PET-MAD corrected by r2SCAN, by thermodynamic integration gives cubic lutetium pyrogermanate (Lu2Ge2O7) a melting point of 1675 K, a heat of fusion by a potential corrected by DFT of 154 kJ/mol and a change of volume on melting by a potential corrected by DFT of 17.5 %.

As measured, MoSi2 (I4/mmm) has a melting point of 2293 K. PET-MAD corrected by r2SCAN, by thermodynamic integration predicts that alpha-molybdenum disilicide (MoSi2) (space group I4/mmm) has a melting point of 2312 K, a heat of fusion by a potential corrected by DFT of 164.7 kJ/mol and a change of volume on melting by a potential corrected by DFT of 15.5 %.